Calculated properties

When IrNa2O3 [C2/m] is calculated with revTPSS, the spin moment per Ir atom is 0.46 μB. Experimentally, it has an ordered moment of 0.22 μB (single crystal, for Ir, single-crystal neutron diffraction).